Simulation summary

With r²SCAN, we obtain for La2Co3RuP4 (P-4m2) a mean Bader charge on lanthanum atoms of 1.53 e, a mean Bader charge on cobalt atoms of -0.03 e, a mean Bader charge on ruthenium atoms of -0.22 e and a mean Bader charge on phosphorus atoms of -0.69 e.
With revPBE+D3, we obtain for Fe2B2O5 (P-1, no. 2) (remark: D3 may have made this false) a lattice constant a of 3.142 angstrom, a b-axis lattice constant of 6.479 angstrom, a unit-cell parameter c of 8.910 angstrom, a lattice angle α of 102.63 °, a lattice angle β of 87.67 ° and a unit cell angle ∠(a, b) of 95.08 °. In the lab, Fe2B2O5 (P-1) shows a = 3.231, b = 6.157, c = 9.355 Å (single crystal, single-crystal diffraction, on the paper's own axes).
With HSE, we obtain for ordered YSc0.5In0.5N2 (Pmmm, no. 47) a computed band gap of 1.77 eV.
With r²SCAN, we obtain for Ni7GaSb2As2 (I4/mmm) a Sb 5s electron count per atom (filled states) of 1.8, a normalized first moment of the occupied Sb 5s projected density of states about E_F of -9.59 eV, a Sb 5p electron count per atom (filled states) of 3.3, a normalized first moment of the occupied Sb 5p projected density of states about E_F of -3.76 eV, an As 4s electron count per atom (filled states) of 1.7 and a normalized first moment of the occupied As 4s projected density of states about E_F of -11.47 eV.
With r²SCAN+rVV10, we obtain for C7H7FN2S (P2_1/c, no. 14) a shortest H–N bond length of 1.01 angstrom, a shortest C–H bond length of 1.08 angstrom, a shortest C–N bond length of 1.33 angstrom, a shortest C–F bond length of 1.35 angstrom, a first-neighbor distance r(C–C) of 1.38 angstrom and a shortest C–S bond length of 1.70 angstrom.
Calculations on Ba2Ni3 (P-3m1, no. 164) with rev-vdW-DF2 yield an interlayer sliding barrier of 0.37 meV/Å² and a barrier height for layer gliding (at the higher-barrier gap where there are two) of 0.37 meV/Å².
Calculations on Zn3(AsO4)2·4H2O (P-1, no. 2) with r²SCAN yield a stiffness coefficient c11 of 75.6 GPa, a stiffness coefficient c12 of 22.7 GPa, a stiffness coefficient c13 of 42.4 GPa, a stiffness coefficient c22 of 114 GPa, a stiffness coefficient c23 of 37.9 GPa and a stiffness coefficient c33 of 124 GPa.
Calculations on the Mössbauer signal from 121Sb nuclei in MnVSbO6 (Pbcn, no. 60) with r²SCAN yield an antimony isomer shift referenced to InSb of 8.15 mm/s, a Sb quadrupole interaction eQV_zz of 1.76 mm/s, an EFG V_zz (Sb) of -4.02 ×10²¹ V/m² and an EFG asymmetry (Sb) of 0.55.
With r²SCAN, we obtain for Nb4Ir5Al (P4/mmm) a Fermi-level DOS including spin-orbit effects of 0.65 per eV per atom and a cohesive energy including spin-orbit coupling of 6.78 eV per atom.
Calculations on Tl2FeHfO6 (R3) with r²SCAN+U yield a Hf 5d electron count per atom (filled states) of 1.7, a normalized first moment of the occupied Hf 5d projected density of states about E_F of -5.01 eV, an O 2p electron count per atom (filled states) of 5.0 and a normalized first moment of the occupied O 2p projected density of states about E_F of -3.85 eV.
With r²SCAN, we obtain for WMnAl (I4mm) (on the lattice of CrMnAl) (remark: without LO-TO splitting) a highest-frequency Γ mode without LO–TO splitting of 448 1/cm.
With r²SCAN, we obtain for Y2Pd3Ge4 (Cmce, no. 64) an absorptive part of the interband relative permittivity at 3 eV of 11 and an absorptive part of the interband relative permittivity at 5 eV of 8.7.